First-principles data

With r²SCAN+rVV10, we obtain for Cs2K8U5O20 in C2/m (no spin) a formation energy of -2.87 eV per atom.
With DFT (r2SCAN), we obtain for HfTiC2 in R-3m a net magnetic moment of 0.00 μB per atom.
Calculations on fcc calcium metal in Fm-3m with DFT (PBE) yield a volume of 42.1 Å³ per atom. Experimentally, it has a volume of 43.63 Å³/atom (299 K, diffraction).
Calculations on WFeC in Pnma with DFT (r2SCAN) yield a volume of 10.4 Å³ per atom.